FrP in P212121 by r2SCAN+rVV10 -> calculated VBM–CBM gap 0.85 eV
Ta3FeRu2 in Cmmm by r²SCAN -> volume-normalised absorption cross-section of a small spherical particle in water over 400–700 nm 9.7 μm²/μm³, volume-normalised absorption cross-section of a small spherical particle in water over 700–1350 nm 4.4 μm²/μm³
Sb2O3 in Pccn, interstitial O, in the growth that favours it most by r2SCAN with HSE06 band edges (remark: further charges may be stable) -> formation energy ΔE_f with the Fermi level at the center of the bandgap 1.17 eV
SnGe(PO4)2 in C2/m, #12 by r²SCAN -> heat of formation -2.06 eV/atom
Sc5IrIn4 in P4/mmm, #123, under biaxial strain of +1% in the (001) plane by GGA-PBEsol -> calculated VBM–CBM gap 0.00 eV
La7Bi2SbN2 in I4/mmm, #139 by r2SCAN+rVV10 -> imaginary part of the dielectric constant due to interband transitions at 3 eV 11, imaginary part of the dielectric constant due to interband transitions at 5 eV 10
Ce6TiSi2S14 in P3 by r²SCAN -> average QTAIM charge of Ce 1.89 e, average QTAIM charge of Ti 1.55 e, average QTAIM charge of Si 2.72 e, average QTAIM charge of S -1.31 e
BiScS3 in P21/m, Mg on Sc's site by HSE06 -> (0/-) defect level above the top of the valence band 0.01 eV, (0/-) defect level below the bottom of the conduction band 1.80 eV
Bi3TeS2 in P-3m1 by r2SCAN+rVV10 -> average QTAIM charge of Bi 0.77 e, average QTAIM charge of Te -0.48 e, average QTAIM charge of S -0.91 e
La2MgAu3Ge4 in P-4m2, #115 by r²SCAN -> average QTAIM atomic volume of La 22.9 Å^3, average QTAIM atomic volume of Mg 6.4 Å^3, average QTAIM atomic volume of Au 25.1 Å^3, average QTAIM atomic volume of Ge 21.3 Å^3
Ce3UO8 in R-3m by r2SCAN+U -> V/N 13.6 Å³ per atom
Na2GeSe3 in P21/c by derived from HSE06, and from the study of self-trapping (r2SCAN, with the carrier's self-interaction removed), with any spin-orbit correction -> calculated bandgap with any SOC correction, minus the depth of the hole polaron level 2.06 eV
CsMgAuS2 in Cmme, #67 by r2SCAN+rVV10 -> E_hull 0.0 meV per atom, E_coh per atom 3.73 eV/atom, crystallographic density D_x 5.24 g/cm^3, ΔE_f with SOC -1.212 eV/atom
amorphous Si87Ta13 oxide by a learned potential -> dens. 2.836 g/cm^3, total atomic number density 64.596 atoms/nm³, mean coordination of the cations 4.134
Cu2MgMn3O8 in P4332 by r2SCAN+U -> E_hull 4 meV per atom, crystallographic density D_x 5.17 g/cm^3
W2Mo2STe7 in P3m1, #156, chromium dopant on a tungsten site (CrW) (next to 6 Te), 1 in every 6 substituted by MACE-MPA-0 (machine-learned potential) (remark: doubtful: it includes the strain energy of another functional's geometry) -> energy of substitution 0.44 eV
cinnabar-type mercuric oxide, palladium dopant on a mercury site (PdHg), 1 in every 12 substituted by vdW-DF3-opt2 -> energy of substitution 1.08 eV
CaAu4Sb2 in R-3m by PET-MAD-S 1.6 (machine-learned potential) -> wavenumber of the lowest-lying optical phonon at the Brillouin zone centre (negative if imaginary) -36.18 cm⁻¹
CuMgO2 in I4_1/amd, #141 by r2SCAN+U -> average QTAIM charge of Cu 1.14 e, average QTAIM charge of Mg 1.75 e, average QTAIM charge of O -1.44 e
Ag3AsS3(11-20) [R3c] on a PbS(100) [Fm-3m] substrate by r2SCAN+rVV10 -> work of separation W_sep 0.54 J m-2, shortest interatomic distance across the interface 2.46 angstrom, interfacial dipole 0.61 eV
magnesium bismuthate (Bi2MgO6) in P4_2/mnm, #136, mobile electrons by HSE06 + spin-orbit coupling -> max. power factor/τ (T = 300 K) 1.9 ×10¹⁰ W/(m K² s), max. power factor/τ (T = 600 K) 5.2 ×10¹⁰ W/(m K² s), max. power factor/τ (T = 900 K) 9.3 ×10¹⁰ W/(m K² s)
Cu2Mg(PO4)2 in P1, #1 by r²SCAN -> F_vib including zero-point energy at 50 K 88 meV per atom, F_vib including zero-point energy at 100 K 87 meV per atom, F_vib including zero-point energy at 200 K 80 meV per atom, F_vib including zero-point energy at 298 K 67 meV per atom, F_vib including zero-point energy at 600 K -6 meV per atom, F_vib including zero-point energy at 1000 K -155 meV per atom
Sr2ScMoO6 in P2_1/c, #14 by r2SCAN+U -> main component V_zz of the EFG tensor at Sr -4.06 ×10²¹ V/m², EFG asymmetry (Sr) 0.75, absolute value of eQV_zz/h at the strontium nucleus 30.0 MHz, highest Sr NQR frequency 4.76 MHz, main component V_zz of the EFG tensor at Sc 2.82 ×10²¹ V/m², EFG asymmetry (Sc) 0.38
silver indium tungstate in P2/c, Tm at the Ag position by HSE06 (remark: further charges may be stable; 4f levels left out) -> (2+/+) defect level above the top of the valence band 2.56 eV, (2+/+) defect level below the bottom of the conduction band 0.96 eV
MgZnSe2 in P-4m2, #115, zinc-on-selenium antisite (ZnSe) by r2SCAN+rVV10 with HSE06 band edges (remark: further charges may be stable) -> no-phonon line energy for electron trapping by the defect in charge state +2 1.51 eV, Franck–Condon relaxation energy on electron trapping by the +2 charge state 1.10 eV
Tl2AuTaS4 in Fddd by r2SCAN+rVV10 -> occupation n_3p per S atom 4.5, sulfur 3p band centre (filled states only, valence band top at zero) -2.55 eV
alpha-calcium borohydride in Fddd, #70 by r²SCAN (remark: has imaginary modes) -> maximum phonon wavenumber 2486 cm⁻¹, highest Γ-point LO phonon wavenumber 2483 cm⁻¹
CsH2Te in Cmcm, #63 by r2SCAN+rVV10 -> Re ε_r at 633 nm wavelength 4.1, imaginary dielectric function ε_2(633 nm) 0.34
CaPd4Zn2In in R-3m, #166 by r²SCAN -> main component V_zz of the EFG tensor at Ca 0.15 ×10²¹ V/m², EFG asymmetry (Ca) 0.00, absolute value of eQV_zz/h at the calcium nucleus 0.147 MHz, highest Ca NQR frequency 0.032 MHz, main component V_zz of the EFG tensor at Zn 0.42 ×10²¹ V/m², EFG asymmetry (Zn) 0.00
MgZnO2 in C2/m, #12, P = 5 GPa by HSE06 -> calculated E_g (direct) 4.450 eV [expt.: MgZnO2 (alloy, P63mc): band gap 4.5 eV (film)]
CdTcCl6 in P-31m, #162 by HSE06 -> calculated minimum vertical gap between the valence and conduction bands 2.99 eV
LiGaI3 in P2_1/m, #11 by r2SCAN+rVV10 -> maximum phonon wavenumber 283 cm⁻¹, centroid of the phonon DOS 113 cm⁻¹, Debye characteristic temperature from the first moment of the phonon spectrum 218 K, widest phononic band gap 18 cm⁻¹, zero-point energy 21.1 meV per atom, specific heat at constant volume at 298 K 0.263 kJ/(kg K)